First-principles data

compound  space group  system  functional  remark  result  measured
Cs2CuS2  I4/mmm  -  r2SCAN  -  ρ 3.30 g/cc; energy relative to competing phases 142 meV atom⁻¹; cohesive energy 3.09 eV atom⁻¹; total DOS at the Fermi energy 0.80 per eV per atom  -
PaRhPd2  P4/mmm  -  PBEsol  -  ρ 13.66 g/cc; total DOS at the Fermi energy 0.25 per eV per atom  -
NbP2  P6/mmm  -  PBEsol  -  cell volume per atom 14 Å³/atom  -
monoclinic TiSnS₄  C2/m, monoclinic  2D sheet, 2 layers  PBE+D3(BJ)  -  cleaving energy 0.4 J m-2  -
rhombohedral BaCu₂Ga  R3̄m, rhombohedral  -  r2SCAN  -  middle principal plasma frequency normalised by the highest 1  -
CsRuPt3P2  Amm2  -  r2SCAN, from the Fermi surface  -  directionally averaged Drude plasma energy 2.20 eV  -
rhombohedral GaPH₃I₃  R3, rhombohedral  -  HSE06 with spin-orbit coupling  -  spin splitting at the bottom of the conduction band with the HSE06 hybrid functional 0.000 meV; energy gap Eg from the HSE06 hybrid functional with spin–orbit interaction 2.95 eV; HSE06 VB-edge uniaxial spin fraction 50 %; VBM spin splitting (HSE06) 33 meV; HSE06 Rashba coefficient αR at the CBM 0.02 eV Å; VBM Rashba splitting coefficient calculated with HSE06 0.37 eV Å  -
hexagonal Ca₃Pd₂PtP₃  P6̄2m, hexagonal  -  r2SCAN  -  cell volume per atom 20 Å³/atom  -
hexagonal PtGe  P6₃/mmc, hexagonal  -  r2SCAN  -  ρ 12.96 g/cc; ⟨dNN⟩ 2.591 Å; cell parameter a 3.836 Å; unit cell dimension c 5.382 Å; average nearest-neighbor distance at the 6-coordinate Ge site 2.591 Å  -
tetragonal Ni₂C  I4/mcm, tetragonal  on the lattice of Ni2B  AM05  -  DOS near EF (about ±0.2 eV) 0.539 states/eV per atom  -
tetragonal ordered Cs₀.₄Rb₀.₂Na₀.₄H  I4/mmm, tetragonal  -  r2SCAN+rVV10  -  cell volume per atom 23 Å³/atom  -
rock salt ScN  Fm3̄m, cubic  at 6 GPa  r2SCAN  -  cell volume per atom 11 Å³/atom  ScN (Fm-3m) at ambient pressure: volume = 10.94 Å³/atom (diffraction)
Gd4Pd9Sn3  Pm-3m  -  r2SCAN  -  cell volume per atom 19 Å³/atom  -
zavaritskite (BiOF)  -  -  r2SCAN  -  computed energy band gap 3.8 eV  optical gap = 3.67 eV (from a Tauc plot for an indirect gap, at an unstated temperature, by diffuse reflectance, on a powder)
orthorhombic TiBH  Cmcm, orthorhombic  -  r2SCAN  -  ρ 4.19 g/cc; energy relative to competing phases 87 meV atom⁻¹; cohesive energy 5.15 eV atom⁻¹; total DOS at the Fermi energy 0.19 per eV per atom  -
Sc2WN4  Fd-3m  -  r2SCAN  -  ρ 6.43 g/cc; cohesive energy 6.44 eV atom⁻¹  -
rhombohedral Cs₃K₄Pb₈  R3̄m, rhombohedral  -  r2SCAN  -  ρ 5.40 g/cc; energy relative to competing phases 51 meV atom⁻¹; cohesive energy 2.19 eV atom⁻¹; total DOS at the Fermi energy 0.43 per eV per atom  -
anti-K2NiF4-type Ba₄Sb₂O  -  -  AFQMC on cohesion (with the RPA's size correction)  -  E_coh (AFQMC) 4.00 eV atom⁻¹; correlation fraction of the cohesive energy (E_coh^corr/E_coh) 40 %  -
Al2PSb  P3m1  -3% biaxial strain in the (0001) plane  PBE+D3(BJ)  -  strain energy 21.20 meV atom⁻¹; direction-averaged in-plane stress σip (positive for tension) -4.832 GPa  -
orthorhombic Li(NH₃)I  Cmc2₁, orthorhombic  -  optB86b-vdW  -  E_f -0.7 eV atom⁻¹  -
orthorhombic Ra₂CdAs₂  Ibam, orthorhombic  start: r²SCAN  G₀W₀@r2SCAN  -  smallest vertical quasi-particle gap at the G₀W₀ level with an r²SCAN reference 1.46 eV; difference between the direct and fundamental band gaps (G0W0 from r2SCAN) 0.07 eV  -
CsPbF3  R3c  -  r2SCAN  -  ρ 5.97 g/cc; energy relative to competing phases -15 meV atom⁻¹; cohesive energy 3.93 eV atom⁻¹  CsPbF3 (Pm-3m): density = 6 g/cm³
wurtzite BN  -  +2% biaxial strain in the (10-10) plane, other dimensions held  PBEsol  without LO-TO splitting  highest phonon wavenumber at q = 0 (without LO–TO splitting) 1089 cm⁻¹  unstrained BN (hexagonal, P63/mmc): highest zone-centre phonon = 1370 cm⁻¹ (Lorentz oscillator parameters from literature infrared data)
cubic LiRuAl₂  Fm3̄m, cubic  -  PET-OMAD-S (machine-learned potential)  -  E_f -0.5 eV atom⁻¹  -
orthorhombic perovskite NaCoF₃  -  -  a study of an altermagnet's splitting in HSE06 (with r2SCAN+U's k-mesh correction)  -  average altermagnetic splitting ⟨ΔE⟩ from HSE06 0.002 eV  -
SnS, doped with 10^18.95 cm⁻³ Na, grown at 495 °C with anion share 1  -  -  VASP (PBEsol with hybrid band edges)  -  decimal logarithm of the hole number density per cubic centimetre 19.34; log10(compensating charge concentration [cm^-3]) 12.55; log10 of the solubility limit in cm⁻³ 20.22; μ − μ_sat -0.374 eV  -
rorisite (CaFCl)  P4/nmm  -  PBEsol  without LO-TO splitting  highest phonon wavenumber at q = 0 (without LO–TO splitting) 340 cm⁻¹  -
monoclinic NaGeSbO₅  C2/c, monoclinic  -  r2SCAN  -  ρ 5.00 g/cc; energy relative to competing phases -18 meV atom⁻¹; cohesive energy 4.53 eV atom⁻¹  -
spinel CdAl₂O₄  -  -  HSE06@PBE  -  computed lowest direct band-gap energy E_dir 4.407 eV  -
rhombohedral BeCr₁₂GeO₂₁  R3̄, rhombohedral  -  r2SCAN+U  -  largest atomic magnetic moment 2.38 μB; magnetization 0.00 T; min(E_non-FM) − EFM -42 meV per magnetic atom  -
As3P  R3m  -  r2SCAN  -  cell volume per atom 23 Å³/atom  -
Ti7O10  Cm  -  r2SCAN+U  -  magnetic moment per atom 0.0 μB/atom  -